HSE predicts that thortveitite (Sc2Si2O7) (C2/m) (at 5 GPa) has an average volume per atom of 11.2 Å^3/atom. In the lab, Sc2Si2O7 (C2/m) at ambient pressure shows a volume of 11.47 Å³/atom (diffraction).

Boltzmann equation in PET-OMat, on a structure that the potential relaxed and DFT didn't gives LiFeO2 (R-3m) (temperature: 300) an isotropic average of the lattice thermal conductivity κl at 300 K from MLP-based BTE calculations of 6.59 W/m·K, a largest eigenvalue of the κl tensor at 300 K (MLIP + BTE) of 8.09 W/m·K, a lattice thermal conductivity along the least conductive direction at 300 K (BTE, machine-learned potential) of 3.60 W/m·K, a max-to-min anisotropy ratio of the phonon thermal conductivity at 300 K from BTE calculations with a machine-learned force field of 2.25, a Tr(κL)/3 of the isotope-pure crystal at 300 K from the phonon Boltzmann equation with an ML interatomic potential of 6.63 W/m·K and a MLIP-predicted mean relative line width of the phonon modes at 300 K from the Peierls-Boltzmann equation of 5.09 %.

r2SCAN+rVV10 gives Hg3Te2Se (Imm2) an average volume per atom of 32.7 Å^3/atom.

r2SCAN+rVV10 predicts that cubic Si(110) on top of rhombohedral Y6WO12(01-12), fit 2 has a work of interfacial separation of 1.75 J m⁻², a shortest interfacial contact distance of 1.70 Å and a dipole-induced potential shift at the interface of 2.80 eV.

r2SCAN shifted to the HSE06 gap predicts that Bi2CuPdO6 (P21/c) has a zero-frequency electronic refractive index of 3.01, a high-frequency dielectric constant ε∞ of 9.08, a n(589 nm) of 3.93, a Δn(λ → ∞) of 0.420, an optical birefringence at 589 nm of 1.293 and a direct optical absorption onset E_onset at 1 μm⁻¹ of 1.91 eV.

r²SCAN predicts that Rb3Nd2SmO6 (C2/m) has an average Bader volume of Rb of 24.3 Å³, an average Bader volume of Nd of 17.3 Å³, an average Bader volume of Sm of 16.1 Å³ and an average Bader volume of O of 16.7 Å³.

r2SCAN+U predicts that neutral V_O in ZnMo2O4 (Fd-3m) (O-rich) has a change in total magnetization of 0.0 Bohr magnetons.

r²SCAN predicts that LaZn3P3 (P63/mmc) has a formation energy relative to the convex hull of 7 meV per atom, an E_coh of 3.40 eV/atom and a volumetric mass density of 4.96 g/cc.

r²SCAN predicts that LaRh3GeB (Cmcm) has an average Bader charge of La of 1.60 e, an average Bader charge of Rh of -0.61 e, an average Bader charge of Ge of 0.09 e and an average Bader charge of B of 0.13 e.

r2SCAN+U predicts that Ac2FeCrO6 (P4/mmm) has a formation energy relative to the convex hull of 13 meV per atom, a volumetric mass density of 8.79 g/cc and a formation energy per atom including spin-orbit coupling of -3.005 eV/atom.

r2SCAN+rVV10 gives RbBa2BiO (P4/mmm) a Rb 4p electron count per atom (filled states) of 6.0, a centroid of the occupied Rb 4p PDOS (E_VBM = 0) of -11.55 eV, a Ba 5p electron count per atom (filled states) of 5.9, a centroid of the occupied Ba 5p PDOS (E_VBM = 0) of -13.65 eV, a Bi 6s electron count per atom (filled states) of 1.8 and a centroid of the occupied Bi 6s PDOS (E_VBM = 0) of -9.52 eV.

SevenNet-l3i5 (machine-learned potential) gives InGaPBi (P3m1) an average volume per atom of 29.8 Å^3/atom.

r²SCAN predicts that La2Mg2Al15 (R-3m) has an interstitial electron count per f.u. of 0.05.

HSE06+SOC predicts that n-type carriers in LaMgGa (P-62m) has a maximum PF/τ at 300 K of 6.7 ×10¹⁰ W/(m K² s), a maximum PF/τ at 600 K of 17 ×10¹⁰ W/(m K² s) and a maximum PF/τ at 900 K of 21 ×10¹⁰ W/(m K² s).

r2SCAN+SOC predicts that positive charge carriers (holes) in CaAuAs (P63/mmc) (remark: The undoped crystal's own electrons and holes change the coefficient by 10 μV/K or more up to 10²⁰ per cm³ at 300 K, up to 10²⁰ at 600 K and up to 10²⁰ at 900 K, and the second set's often at heavier doping and lower temperature too. Those values hang on the overlap, and on giving electrons and holes the same relaxation time. r2SCAN can close a real gap) has a maximum PF/τ at 300 K of 2.3 ×10¹⁰ W/(m K² s), a maximum PF/τ at 600 K of 5.4 ×10¹⁰ W/(m K² s) and a maximum PF/τ at 900 K of 12 ×10¹⁰ W/(m K² s).

DFT-LDA gives Cs3SO4F (P-43m) an average volume per atom of 21.2 Å^3/atom.

r²SCAN predicts that In8Ga5Sn (I-4) has a zz component of the Sn electric-field-gradient tensor in its principal axis system of 2.55 ×10²¹ V/m² and a tin electric field gradient (EFG) asymmetry parameter of 0.00.

r2SCAN+rVV10 gives CoIr2S5 (P21/m) a maximum on-site magnetic moment of 1.70 Bohr magnetons, a spontaneous magnetization of 0.00 T and an energy change from FM to the most stable non-FM ordering of -37 meV per magnetic atom.

r²SCAN predicts that Sc2Ni5AlB2 (P4/mbm) has a zz component of the Sc electric-field-gradient tensor in its principal axis system of -2.22 ×10²¹ V/m², a scandium electric field gradient (EFG) asymmetry parameter of 0.10, a Sc quadrupolar coupling magnitude of 11.8 MHz, a highest Sc NQR frequency of 2.52 MHz, a zz component of the Al electric-field-gradient tensor in its principal axis system of 0.96 ×10²¹ V/m² and an aluminum electric field gradient (EFG) asymmetry parameter of 0.00.

r²SCAN gives the (100) surface of cubic Fe3O4 (terminated by a half-occupied layer of Fe, with Fe2O4 beneath) a direction-averaged surface stress (tensile positive) of 0.0 N/m.

r²SCAN predicts that the (102) surface of Cu2BeSiS4 (I-42m) (Cu2BeSiS4-terminated, with Cu2BeSiS4 beneath) has an unoccupied surface-state position below the conduction band edge of 1.22 eV and a direction-averaged surface stress (tensile positive) of 0.6 N/m.

HSE06+SOC gives holes in SbO2F (Cc) (remark: The holes are so heavy that they may hop rather than move in bands, which the calculation assumes) an absolute Seebeck coefficient S(T = 900 K) at doping level N = 1e+18 cm⁻³ of 909 uV/K, an absolute Seebeck coefficient S(T = 900 K) at doping level N = 1e+19 cm⁻³ of 711 uV/K, an absolute Seebeck coefficient S(T = 900 K) at doping level N = 1e+20 cm⁻³ of 512 uV/K and an absolute Seebeck coefficient S(T = 900 K) at doping level N = 1e+21 cm⁻³ of 314 uV/K.

r²SCAN gives Ho2Al3Si2 (C2/m) an average Bader volume of Ho of 16.5 Å³, an average Bader volume of Al of 16.0 Å³ and an average Bader volume of Si of 24.9 Å³.

r²SCAN predicts that V2NiPt9 (P4/mmm) has a volume scaling exponent of the magnetic moment of 1.71 and a bulk modulus of 250 GPa.

GW (G0W0@r2SCAN) gives SiGe (P63mc) a theoretical E_gap of 1.15 eV. In experiments on Si0.5Ge0.5 (alloy, amorphous), the optical gap is 1.43 eV (film, hydrogenated a-Si,Ge:H, about 50 at.% Ge, magnetron sputtered, Tauc plot).

GGA-PBEsol predicts that InSb-I has an average lattice thermal conductivity at 300 K of 13.73 W/m·K and a directionally averaged lattice thermal conductivity at 300 K without isotope scattering of 13.81 W/m·K. In the lab, it shows a thermal conductivity of 17 W/(m K) (zincblende, 298 K).

r²SCAN predicts that KBe2ScF8 (C2/m) has a hole effective mass along the b axis of 9.5 m0.

r2SCAN+rVV10 gives Rb3NbS4 (Pnma) a Rb 4p electron count per atom (filled states) of 6.0, a centroid of the occupied Rb 4p PDOS (E_VBM = 0) of -9.90 eV, a Nb 4d electron count per atom (filled states) of 3.9, a S 3p electron count per atom (filled states) of 4.8 and a centroid of the occupied S 3p PDOS (E_VBM = 0) of -1.29 eV.

HSE predicts that the (001) surface of LaNiCu2 (P-1) (18.0 Å film) has a DOS within ~0.2 eV of EF of 0.456 states/eV per atom.

HSE predicts that the (10-11) surface of ordered Ba0.5Sr0.5Se0.5S0.5 (R3m) (terminated by a half-occupied layer of Se, with Sr beneath, from the bulk band edges) has an E_vac − E_VBM of 5.87 eV.

r2SCAN+rVV10 predicts that hexagonal Ge2Sb2Te5 (P-3m1) (at 300 K) has a phonon frequency at which cumulative κ_lat reaches 50% of the total of 45 cm⁻¹ and a phonon frequency at which cumulative κ_lat reaches 90% of the total of 88 cm⁻¹.

r²SCAN predicts that Sr2Al3 (Fdd2) has a zz component of the Sr electric-field-gradient tensor in its principal axis system of 3.38 ×10²¹ V/m², a strontium electric field gradient (EFG) asymmetry parameter of 0.52, a Sr quadrupolar coupling magnitude of 24.9 MHz and a highest Sr NQR frequency of 4.06 MHz.